Q: What does r²SCAN give for TaK3O4 (space group Fmm2)?
A: The r2SCAN-BTE κl ∥ a at 300 K is 1.07 W m⁻¹ K⁻¹, the b-axis lattice thermal conductivity at 300 K from the Boltzmann transport equation with r2SCAN is 1.58 W m⁻¹ K⁻¹, the lattice contribution to the c-axis thermal conductivity at 300 K from Boltzmann transport theory at the r2SCAN level is 0.89 W m⁻¹ K⁻¹, the phonon MFP at 50% of cumulative κL at 300 K from the Boltzmann transport equation with r2SCAN is 5.6 nm, the average lattice thermal conductivity κL at 300 K without isotope scattering (Boltzmann transport equation, r2SCAN) is 1.18 W m⁻¹ K⁻¹ and the proportion of heat-carrying phonon scattering due to four-phonon interactions in an r2SCAN BTE calculation at 300 K is 21.5 %.

Task: estimate the PBEsol result for hcp Co (space group P63/mmc).
Answer: total magnetic moment per atom 1.6 μ_B/atom
Measurements on Co (P63/mmc) find a saturation moment per atom of 1.72 μB (extrapolated to 0 K).

Q: What does r2SCAN+rVV10 give for amorphous Ge24Si16Sb15Te45 (remark: a learned potential made the glass)?
A: The electronic dielectric constant εel is 15.2 and the zero-frequency dielectric constant is 21.9.

Task: estimate the r²SCAN result for AlNi12Co3 (space group P4/mmm).
Answer: Drude plasma frequency 5.14 eV, root-mean-square Fermi velocity 3.63 ×10⁵ m/s, λ × ρ0 9.16 ×10⁻¹⁶ Ω m², lowest plasma frequency ωp 4.49 eV, ħω_p (max) 5.43 eV and ρ0λ along the best axis 7.78 ×10⁻¹⁶ Ω m²

Task: estimate the r2SCANh result for columbite magnesium niobate.
Answer: ΔHf -3.0 eV per atom
Experimentally, it has a formation enthalpy of -2576 kJ/mol (powder, DSC heat of reaction of MgO with Nb2O5).

Q: What does r²SCAN give for TaNbW2 (space group F-43m)?
A: The average net Bader charge per Ta atom is 0.48 e, the average net Bader charge per Nb atom is 0.56 e and the average net Bader charge per W atom is -0.52 e.

Task: estimate the r2SCAN+rVV10 result for Pd2BaSb (space group Pmmn).
Answer: magnitude of CQ(Pd) 203 MHz, highest Pd NQR frequency 60.8 MHz, principal EFG component Vzz at the Sb site -10.3 ×10²¹ V/m², Sb quadrupolar asymmetry parameter ηQ 0.27, magnitude of CQ(Sb) 136 MHz and highest Sb NQR frequency 40.2 MHz

Task: estimate the HSE06 + spin-orbit coupling result for holes in K4Be3O5 (space group C2/c) (remark: The holes are so heavy that they may hop rather than move in bands, which the calculation assumes).
Answer: S (300 K, doping 1e+18 cm⁻³) 775 uV/K, S (300 K, doping 1e+19 cm⁻³) 577 uV/K, S (300 K, doping 1e+20 cm⁻³) 378 uV/K and S (300 K, doping 1e+21 cm⁻³) 181 uV/K

Task: estimate the r²SCAN result for HfCu4Se4 (space group I-42m).
Answer: highest polar longitudinal optical phonon frequency 272 1/cm

Task: estimate the r²SCAN result for Cr2AlS4 (space group Fd-3m).
Answer: d ln μ/d ln V of the magnetic moment μ 0.57 and bulk modulus of elasticity 90.1 GPa

Q: What does PBEsol give for W6Ti (space group R-3)?
A: The mean density of states in a window of roughly ±0.2 eV centred on EF is 0.496 states/eV per atom.

Q: What does r2SCAN+rVV10 give for Ba2GaSb2 (space group Ibam)?
A: The width of the hyperbolic frequency range is 0.19 eV and the interband ε2 averaged over 800–2500 nm is 8.5.

Task: estimate the r2SCAN+rVV10 shifted to the HSE06 gap result for Zn2(O2)F4 (space group Cm).
Answer: direct absorption onset at α = 1 μm⁻¹ 4.82 eV, computed absorption onset energy minus bandgap 0.18 eV, direct absorption onset at α = 10 μm⁻¹ 5.14 eV, direct contribution to the absorption coefficient at 589 nm 0.00 per μm and photovoltaic efficiency limit of a 0.5 μm film from direct optical transitions 0.0 %

Task: estimate the PBEsol result for SrLi2O2 (space group P-3m1).
Answer: computed Eg (direct) 4.389 eV

Task: estimate the r2SCAN+rVV10 result for Pu3Sb (space group Pm-3m).
Answer: absorptive part of the interband relative permittivity at 0.5 eV 39, absorptive part of the interband relative permittivity at 0.75 eV 39, absorptive part of the interband relative permittivity at 1 eV 25, absorptive part of the interband relative permittivity at 1.25 eV 31, absorptive part of the interband relative permittivity at 1.5 eV 28 and absorptive part of the interband relative permittivity at 2 eV 20

Task: estimate the PBEsol+DMFT result for HfMoSi2C4 (space group P3m1).
Answer: highest long-lived on-site d-electron moment in the paramagnetic (PM) phase 0.231 μ_B, max. instantaneous d moment 1.739 μ_B and quasiparticle mass enhancement 1.184

Q: What does r2SCAN+rVV10 give for C2H12B2N2 (space group P21/c)?
A: The V/N is 7 Å³ per atom.
Measurements on C2H12B2N2 (P21/c) find a volume of 7.55 Å³/atom (100 K, diffraction).

Q: What does r²SCAN give for LaRa2SbO6 (space group R-3) (remark: doubtful)?
A: The incompressibility is 128 GPa.

Task: estimate the r²SCAN result for Cu2Si2As3P (space group C2) (at 600 kelvin).
Answer: median mean free path (MFP) of heat-conducting phonons 44 nm, median phonon group velocity (heat-carrying modes) 2.5 km s⁻¹ and median heat-carrier lifetime 15 ps

Q: What does r2SCAN and r2SCAN+rVV10 give for LiRbCl2 (space group Cmcm)?
A: The highest polar longitudinal optical phonon frequency is 426 1/cm.

Task: estimate the PET-OMat-S (machine-learned potential) result for MgGeP2 (magnesium germanium phosphide) (space group P-4m2).
Answer: softest optical mode frequency at q = 0 (negative if unstable) 104.6 1/cm

Q: What does r²SCAN give for Pd4Pt4Ag (space group I4/mmm)?
A: The principal EFG component Vzz at the Pd site is 3.06 ×10²¹ V/m², the Pd quadrupolar asymmetry parameter ηQ is 0.67, the magnitude of CQ(Pd) is 48.8 MHz, the highest Pd NQR frequency is 13.6 MHz and the Ag quadrupolar asymmetry parameter ηQ is 0.00.

Task: estimate the r2SCAN+rVV10 result for Mg2CuGeSe4 (space group I-42m).
Answer: color coordinate L* 55, CIELAB a* -1, CIE 1976 b* coordinate 6 and C* value in CIELAB color space 6

Task: estimate the HSE06 on a learned potential's paths result for diffusion of interstitial Zn in ZnAs2 (zinc diarsenide) (space group P21/c) (path: the easiest).
Answer: migration energy 0.57 eV